Measured properties

According to lab measurements, MoN (Bh, P-6m2, 2 atoms per cell) has a unit cell volume of 20.04 Å³.
In the laboratory, C5H12MnN2O9 (P-1, Z = 2, 293 K, diffraction) shows a unit cell volume of 570.9 Å³.
In the laboratory, Yb4Ge3O9F6 (Cmcm, Z = 4, diffraction) shows a unit cell volume of 1117 Å³.
In the laboratory, TlBa2Ca2Cu3O9 (Tl-1223, P4/mmm, Z = 1, oxygen-deficient, O9-delta) shows a unit cell volume of 236.2 Å³.
According to lab measurements, Cs2P2H2O7 (C2/c, 52 atoms per cell, diffraction) has a unit cell volume of 824.7 Å³.
According to lab measurements, HoB7Mo3 (Pnma, 44 atoms per cell, diffraction) has a unit cell volume of 438.4 Å³.
In the laboratory, CuCrO2 (mcconnellite, R-3m, hexagonal axes, Z = 3, powder, electric kiln fired, XRD) shows a unit cell volume of 129.7 Å³.
In the laboratory, NiTe (NiAs type, P63/mmc, Z = 2) shows a unit cell volume of 73.16 Å³.